Computed values

With r2SCAN+D4, we obtain for HgCaAsCl [#166] a calculated band gap Eg of 0.2 eV. Calculations on BaAl2O4 [R-3m] with DFT-HSE06 yield a calculated band gap Eg of 5.3 eV. In experiments on BaAl2O4 (P63), the optical gap is 6.5 eV (roughly, at 10 K, by ultraviolet excitation spectroscopy, on a powder). Calculations on Ba2HoTaO6 [Fm-3m] with DFT-r2SCAN (remark: 4f levels left out) yield a calculated band gap Eg of 4.0 eV. Calculations on Al4PAs3 [#38] (using the Ga4PAs3 cell parameters) with DFT-HSE06 yield a calculated band gap Eg of 2.1 eV.